Measured properties

## CsGd2Ag3Se5 (Cmcm, Z = 4, diffraction)
Lab-measured results
unit cell volume: 1159 Å³

## Sm3Ru4Ge13 (Pr3Rh4Sn13 type, Pm-3n, Z = 2)
Lab-measured results
unit cell volume: 733.4 Å³

## CuAgSe (eucairite, P4/nmm, 6 atoms per cell)
Lab-measured results
unit cell volume: 104.2 Å³

## KSnAs (P63mc, 6 atoms per cell, diffraction)
Lab-measured results
unit cell volume: 187.3 Å³

## CuCr2Se4 (spinel, Fd-3m, 56 atoms per cell)
Lab-measured results
unit cell volume: 1111 Å³

## MgAl2O4 (Cmcm, Z = 4, single crystal, single-crystal X-ray diffraction)
Lab-measured results
unit cell volume: 244.6 Å³

## CdSnP2 (I-42d, Z = 4, X-ray diffraction)
Lab-measured results
unit cell volume: 400.8 Å³

## Ba2FeReO6 (cubic double perovskite, Fm-3m, Z = 4, X-ray powder diffraction)
Lab-measured results
unit cell volume: 522.4 Å³

## HfAs (P63/mmc, 8 atoms per cell, powder X-ray diffraction)
Lab-measured results
unit cell volume: 155.6 Å³

## K2ReBr6 (K2PtCl6 type, Fm-3m, Z = 4, X-ray powder diffraction)
Lab-measured results
unit cell volume: 1121 Å³

## ErAl9Ni3 (R32, hexagonal axes, Z = 6, diffraction)
Lab-measured results
unit cell volume: 1252 Å³

## TiCl4 (P21/c, 20 atoms per cell, 150 K, diffraction)
Lab-measured results
unit cell volume: 592.5 Å³

## Na2Mo6Se6 (Tl2Mo6Se6 type, P63/m, 14 atoms per cell, single crystal, X-ray diffraction)
Lab-measured results
unit cell volume: 291 Å³

## Cu11Sb3 (Amm2, Z = 2, diffraction)
Lab-measured results
unit cell volume: 389.7 Å³

## Ba7Fe6S14 (C2/c, Z = 4, diffraction)
Lab-measured results
unit cell volume: 2751 Å³

## BaGa2B2O7 (Cmcm, Z = 4, X-ray powder diffraction)
Lab-measured results
unit cell volume: 593.5 Å³

## Rb2SnGe3O9 (P-3c1, Z = 6, diffraction)
Lab-measured results
unit cell volume: 1338 Å³

## Zn3B2O6 (C2/c, Z = 8, diffraction)
Lab-measured results
unit cell volume: 981.7 Å³

## LiFeH4C2ClO6 (Pca21, 120 atoms per cell, 173 K, diffraction)
Lab-measured results
unit cell volume: 1328 Å³

## H8C6NClO (P21/c, Z = 4, 173 K, diffraction)
Lab-measured results
unit cell volume: 669.8 Å³

## K2NbCuS4 (Fddd, 64 atoms per cell, diffraction)
Lab-measured results
unit cell volume: 1696 Å³

## Na3FeH17C5N6O7 (P-1, Z = 2, diffraction)
Lab-measured results
unit cell volume: 795.6 Å³

## ZnHg(SeCN)4 (I-4, Z = 2, single crystal, 293 K, single-crystal X-ray diffraction)
Lab-measured results
unit cell volume: 596.9 Å³

## K2TiF6 (cubic, Fm-3m, 36 atoms per cell, high-temperature phase, formed at 300-350 C)
Lab-measured results
unit cell volume: 575.9 Å³